According to r2SCAN, MgCu2In2 (P-3m1) has an orbital-resolved DOS at E_F for Cu 3d (eV⁻¹ per Cu atom) of 0.042, an orbital-resolved DOS at E_F for In 5s (eV⁻¹ per In atom) of 0.024 and an orbital-resolved DOS at E_F for In 5p (eV⁻¹ per In atom) of 0.27.
According to r2SCAN, In₅Ga₂Sn (P1̄, triclinic) has a reflectivity for light of wavelength 450 nm of 87 %, a reflectivity for light of wavelength 550 nm of 86 %, a reflectivity for light of wavelength 633 nm of 84 % and a reflectivity for light of wavelength 650 nm of 84 %.
Measurements on Tl3PS4 (Pnma) find a = 8.733, b = 10.849, c = 8.959 Å (diffraction, on the paper's own axes). At the r2SCANh level, thallium tetrathiophosphate (Tl₃PS₄) (Pnma, orthorhombic) shows an a of 8.900 angstrom, a lattice parameter b of 10.974 angstrom and a lattice parameter c of 9.108 angstrom.
At the r2SCAN level, Mn₂Si (I4/mmm, tetragonal) shows a mean atomic volume of 12.0 Å3/atom.
According to r2SCAN, Pb2AlNbO6 (Fm-3m) has a G of 98 GPa and an elastic modulus of 251 GPa.
According to HSE06, substitutional Mn on the Al or Ga site at the Al₀.₂₅Ga₀.₇₅As/GaAs(001) heterointerface (at a coverage of 1.56 × 10¹⁴ atoms cm⁻²) has a segregation energy from bulk GaAs of 0.02 eV, a segregation energy from bulk Al₀.₂₅Ga₀.₇₅As of -0.02 eV and a partitioning energy (bulk Al₀.₂₅Ga₀.₇₅As minus bulk GaAs) of 0.04 eV.
At the r2SCAN level, Y3NS3 (Pnma) (at 600 K) shows a median speed of the phonons responsible for heat conduction along the hardest heat-flow direction of 2.2 km s⁻¹ and a median τ of heat-carrying phonons along the direction of lowest κ of 6.8 ps.
According to r2SCAN, Sr₂ZnUS₅ (Cmc2₁, orthorhombic) has an effective electron mass in the a direction of 3.8 m0.
At the r2SCAN level, Ag₂AsS₂ (C2/m, monoclinic) shows an elastic tensor component C11 of 49.8 GPa, an elastic tensor component C12 of 31.4 GPa, an elastic tensor component C13 of 33.9 GPa, an elastic tensor component C22 of 73.9 GPa, an elastic tensor component C23 of 55.3 GPa and an elastic tensor component C33 of 92.4 GPa.
According to PBEsol, La5YSc2O12 (P1) has an isotropic shear modulus μ (Hill approximation) of 47.13 GPa, a Hill-averaged Young's modulus of 126.5 GPa, a highest phonon frequency at q = 0 for the cell used in the calculation of 570.9 cm-1, an Y₃ScO₆–La₃ScO₆ mixing energy (R3̄ endmembers as reference) of 6.714 meV atom⁻¹, a VRH Poisson's ratio of 0.342 and a longitudinal wave velocity of the polycrystalline aggregate of 5.917 km s⁻¹.
According to r2SCAN, TiNb₂Ga (P4/mmm, tetragonal) has a Ti-site V_zz of -5.15 ×10²¹ V/m², an electric field gradient asymmetry η at the titanium nucleus of 0.00, a magnitude of the Ti quadrupole coupling constant of 30.8 MHz, a maximum titanium nuclear quadrupole resonance (NQR) frequency of 6.59 MHz, a Nb-site V_zz of -4.00 ×10²¹ V/m² and an electric field gradient asymmetry η at the niobium nucleus of 0.70.
According to r2SCAN+rVV10, Rb₄LaCe₃S₈ (R3̄m, rhombohedral) (T = 300 K) has a median mean free path of heat-carrying phonons of 26 nm, a thermal-conductivity-weighted median phonon group velocity of 2.1 km s⁻¹ and a median lifetime of heat-carrying phonons of 12 ps.
At the r2SCAN level, RhIrIn₂ (Pmmm, orthorhombic) shows a per-atom electron population of the occupied Rh(4d) states of 8.5, a band center ε_4d − E_F of occupied Rh states of -2.38 eV, a per-atom electron population of the occupied Ir(5d) states of 8.2, a band center ε_5d − E_F of occupied Ir states of -2.59 eV, a per-atom electron population of the occupied In(5s) states of 0.9 and a band center ε_5s − E_F of occupied In states of -7.05 eV.
At the r2SCAN level, AgB₂S₄O₁₆ (P1̄, triclinic) shows an average volume of silver atoms by Bader partitioning of 15.6 Å^3, an average volume of boron atoms by Bader partitioning of 1.1 Å^3, an average volume of sulfur atoms by Bader partitioning of 3.6 Å^3 and an average volume of oxygen atoms by Bader partitioning of 15.5 Å^3.
At the r2SCAN level, Ba₃ZnNp₂O₉ (P3̄m1, trigonal) shows an E above hull of 37 meV atom⁻¹, an energy of cohesion of 5.86 eV atom⁻¹, a calculated density of 7.83 g/cm³ and a formation energy E_f calculated with spin–orbit coupling (SOC) of -3.092 eV atom⁻¹.
According to r2SCAN+D3(BJ), iodyl fluoride (IO₂F) (Cc, monoclinic) (+2% biaxial strain parallel to (010)) (remark: doubtful: it relaxed to a cell whose proportions differ from the given one's by over 8%) has a calculated bandgap energy of 3.42 eV.
According to WC, AgVF₆ (C2/m, monoclinic) (remark: doubtful: it includes the strain energy of another functional's geometry) has a formation energy of -2.26 eV atom⁻¹.
At the r2SCAN+U level, GaV₃O₈ (Cm, monoclinic) shows a magnetization of 0.17 T.
At the r2SCAN+rVV10 level, ZrCoSi (Pnma, orthorhombic) shows a N(E) within ~0.4 eV of E_F of 0.650 states/eV per atom.
According to PBEsol, a V_Na× center in NaAuS₂O₈ (P2₁/c, monoclinic) (48-site supercell) has a total magnetization of the cell of 1 μB and a largest atomic spin magnetic moment of 0.047 μB.
At the r2SCAN with spin–orbit coupling level, PbAlF₅ (I4/m, tetragonal) shows a magnitude of the valence-band spin splitting of 0.00 meV, a valence-band spin-splitting constant of 0.00 eV Å, a CB spin splitting of 0.00 meV and a conduction-band spin-splitting constant α of 0.00 eV Å.
At the r2SCAN+rVV10 level, C₇H₁₅NO₄ (P2₁, monoclinic) shows a slope of E_g versus pressure of -20.2 meV/GPa, a calculated change in band gap per unit volumetric strain of 0.40 eV, a calculated logarithmic volume derivative of the minimum direct bandgap of 0.53 eV and a K of 19.9 GPa.
According to HSE06, YAgS₂ (P3m1, trigonal) has a calculated lowest direct bandgap of 3.28 eV and a calculated E_g (with SOC) of 3.12 eV.
In the lab, AmCl3 (P63/m) shows a density of 5.76 g/cm³ (X-ray diffraction) and a formation enthalpy of -251 kcal/mol (298 K). According to r2SCAN, AmCl3 (P63/m) has an E above hull of 0.0 meV atom⁻¹, an energy of cohesion of 3.86 eV atom⁻¹, a calculated density of 5.73 g/cm³ and a formation energy E_f calculated with spin–orbit coupling (SOC) of -2.350 eV atom⁻¹.
At the r2SCAN level, Ba₂ScPuO₆ (Fm3̄m, cubic) shows a mean atomic volume of 15.2 Å3/atom.
At the r2SCAN level, Ca₂GeN₂ (P4₂/mbc, tetragonal) shows an ε_2^inter(3 eV) of 3.0 and an ε_2^inter(5 eV) of 6.0.
According to r2SCAN+rVV10, AgAuCl₆ (C2/m, monoclinic) has a CBM effective mass of 0.65 m0.
According to PET-OMat-S (machine-learned potential), Sc₄Ir₃ (R3̄m, rhombohedral) (remark: without LO-TO splitting) has a top zone-centre optical mode of 264 cm-1.
According to r2SCAN with HSE06 band edges, a-HfO₂ with a crystalline Au metal gate, interfacial oxygen 7 nm⁻² (remark: a learned potential made the glass; doubtful) has a Schottky barrier to the valence band of 1.127 eV.
At the r2SCAN level, ordered NiGa₀.₈Al₀.₂ (P4/mmm, tetragonal) shows an average volume of nickel atoms by Bader partitioning of 13.1 Å^3, an average volume of gallium atoms by Bader partitioning of 11.9 Å^3 and an average volume of aluminum atoms by Bader partitioning of 5.7 Å^3.
At the HSE06 level, Hf₃Pt₂NiAl₃ (P6̄2m, hexagonal) shows a calculated bandgap energy of 0.00 eV.
At the PBEsol level, Ag₂BiAlSe₄ (C2/m, monoclinic) shows a formation energy of -0.35 eV atom⁻¹.